DFT results

r²SCAN predicts that orthorhombic perovskite potassium calcium fluoride has a band-gap shift per unit pressure of 116 meV/GPa, a calculated band-gap deformation potential dE_g/d ln V of -6.13 eV, a calculated a_V (lowest direct gap) of -6.13 eV and a K of 52.9 GPa. r²SCAN+rVV10 predicts that orthorhombic Se2TeY2 in Immm has a band-gap shift per unit pressure of -108 meV/GPa, a calculated band-gap deformation potential dE_g/d ln V of 4.40 eV, a calculated a_V (lowest direct gap) of 2.24 eV and a K of 40.8 GPa. r²SCAN+rVV10 gives cubic Ba4P2S in Fd-3m a band-gap shift per unit pressure of -4.3 meV/GPa, a calculated band-gap deformation potential dE_g/d ln V of 0.13 eV, a calculated a_V (lowest direct gap) of 0.13 eV and a K of 30.4 GPa. r²SCAN gives triclinic magnesium gold oxide MgAuO2 in P-1 a band-gap shift per unit pressure of -5.4 meV/GPa, a calculated band-gap deformation potential dE_g/d ln V of 0.69 eV, a calculated a_V (lowest direct gap) of 0.43 eV and a K of 128 GPa. r²SCAN predicts that orthorhombic magnesium manganese gallium nitride Mg2MnGaN4 in Pmn2_1 has a band-gap shift per unit pressure of 11.5 meV/GPa, a calculated band-gap deformation potential dE_g/d ln V of -1.80 eV, a calculated a_V (lowest direct gap) of -0.97 eV, a fractional change in magnetic moment per fractional change in volume of 0.37 and a K of 156 GPa. r²SCAN predicts that monoclinic bismuth vanadate in C2/c has a band-gap shift per unit pressure of -58.7 meV/GPa, a calculated band-gap deformation potential dE_g/d ln V of 2.17 eV, a calculated a_V (lowest direct gap) of 1.99 eV and a K of 37.0 GPa. When BiVO4 (C2/c) is measured, the bulk modulus is 150 GPa. r²SCAN predicts that Fe3Al2Si3 in P-1 has a band-gap shift per unit pressure of 0.3 meV/GPa, a calculated band-gap deformation potential dE_g/d ln V of -0.06 eV, a calculated a_V (lowest direct gap) of -0.62 eV and a K of 187 GPa. As measured, Fe3Al2Si3 (P-1) has a bulk modulus of 152 GPa (polycrystal, 98% dense, ultrasonic sound velocities). r²SCAN predicts that triclinic Mg5Na2O16P4 in P-1 has a band-gap shift per unit pressure of 72.0 meV/GPa, a calculated band-gap deformation potential dE_g/d ln V of -6.05 eV, a calculated a_V (lowest direct gap) of -6.23 eV and a K of 83.9 GPa. r²SCAN+rVV10 predicts that tetragonal BaCaOSb2Sr2 in I4mm has a band-gap shift per unit pressure of -52.7 meV/GPa, a calculated band-gap deformation potential dE_g/d ln V of 2.02 eV, a calculated a_V (lowest direct gap) of 2.02 eV and a K of 38.3 GPa. r²SCAN+rVV10 gives Rb2Sc2As2O in I4/mmm a band-gap shift per unit pressure of -7.2 meV/GPa, a calculated band-gap deformation potential dE_g/d ln V of 0.25 eV, a calculated a_V (lowest direct gap) of 1.09 eV and a K of 34.9 GPa. r²SCAN+U gives MgZnCoF6 in P-31c a band-gap shift per unit pressure of -7.0 meV/GPa, a calculated band-gap deformation potential dE_g/d ln V of 0.73 eV, a calculated a_V (lowest direct gap) of 0.81 eV, a fractional change in magnetic moment per fractional change in volume of -0.01 and a K of 103 GPa.